Simulation summary

At the r2SCAN+rVV10 with HSE06 band edges level, the PbS(111)/hexagonal CdS(0001)A heterojunction shows a valence band lineup (PbS measured from CdS) of 1.63 eV.
According to r²SCAN, sodalite-type As3Be3ClLi4O12 has a ratio of bulk to shear moduli (K/G) of 1.69, a P-wave velocity V_P of 6.26 km/s, a S-wave velocity V_S of 3.60 km/s, an average acoustic velocity of 3.99 km/s, a Θ_D of 518 K and a minimum lattice thermal conductivity of 1.4 W m-1 K-1.
At the r2SCAN + SOC level, half-Heusler GeHfPt [#216] shows a split-off energy Δ_so of 0.60 eV, a magnitude of the valence-band spin splitting of 24 meV, an energy separation of the spin-split conduction bands of 6 meV and a spin-splitting parameter α of the conduction band of 0.14 eV Å.
At the r²SCAN level, Ag2BiSbSe4 [#74] shows an E_form of -0.3 eV atom⁻¹.
According to HSE06, vanadium incorporated on the Ti sublattice in LiNbO3-type zinc metatitanate (1 out of 8) has a computed HOMO-LUMO energy gap ΔE_HL of 2.764 eV, a cell spin magnetic moment of 1 Bohr magnetons and a highest spin magnetic moment among all atomic sites of 0.970 Bohr magnetons.
At the r2SCAN with HSE06 band edges level, V_O in AgAsO5Sn [#15] (8f site at (0.1, 0.21, 0.62), in equilibrium with the host's decomposition products) (remark: further charges may be stable) shows an E_form (E_F at midgap) of 1.45 eV.
At the r2SCAN+U level, Ag4CoF7 [P-1] shows a mean-field ordering temperature of 180 K, an asymptotic Curie temperature of -186 K, a magnon bandwidth of 23 meV and a speed of the fastest magnons of 14 km/s.
According to PBEsol+D3(BJ), an ultrathin sheet of ordered Ga0.5Al0.5Se0.5S0.5 (bilayer, 180° twist, Se on top of S) (remark: doubtful) has a VBM depth below vacuum of 5.0 eV.
According to r²SCAN, B_i in N16Zr15 [#2] has a binding energy of a single interstitial B atom of -1.94 eV, a change in cell volume induced by one extra boron atom of -0.6 Å3 and a B-induced change in net cell magnetic moment (one atom added) of 0.00 Bohr magnetons.
At the r2SCAN+U shifted to the HSE06 gap level, F9SnTl3V2 [#164] shows an ordinary-ray index of refraction at a wavelength of 589 nm of 2.01 and a n (E ∥ c, λ = 589 nm) of 2.02.
At the r2SCAN+rVV10 level, GaO8Pt3 [#166] shows an average phonon frequency ⟨ω⟩ of 396 cm^-1, a Debye temperature θ_D from the average phonon frequency of 760 K, a width of the widest forbidden frequency range between phonon bands of 0 cm^-1, a zero-point energy (ZPE) of 73.7 meV/atom and a specific heat c_v at 298 K of 0.276 J/g·K.
According to r2SCAN+rVV10, NaCaNi4In4 [P-1] has a density of states within about 0.4 eV of the Fermi energy of 0.583 states/eV per atom and a mixing energy relative to NaNi2In2 and CaNi2In2 in the C2/m structure of -1.372 meV/atom.
At the r²SCAN level, Ba3O7Ti2 [#42] (temp. 300 K) shows a third- to second-order force ratio F_3/F_2 in percent at classical thermal displacements of 14, a percentage contribution of four-phonon processes to the scattering of heat-carrying phonons of 6 and a wave-like tunneling share of κ_L in percent of 11.
According to r2SCAN+rVV10 with HSE06 band edges, Nd_Ba in AsBa2BrSe3 [#62] (Wyckoff position 4c at (0.16, 0.25, 0.69), growth conditions giving the defect its lowest formation energy) (remark: further charges may be stable) has a formation energy at the VBM for charge state +1 of -0.33 eV and a formation energy at the VBM for charge state -1 of 3.54 eV.
According to r²SCAN, cubic aluminum arsenide (-3% strain applied along the [110] axis) (remark: without LO-TO splitting) has a highest phonon wavenumber at q = 0 (without LO–TO splitting) of 366 cm^-1. Experiment gives unstrained AlAs (zinc blende, F-43m) a highest zone-centre phonon of 363 cm⁻¹ (Raman).
At the TM level, Bi2Cr2Ra [#139] (at p = 0.5 GPa) shows a magnetic moment per atom of 0.0 Bohr magnetons per atom.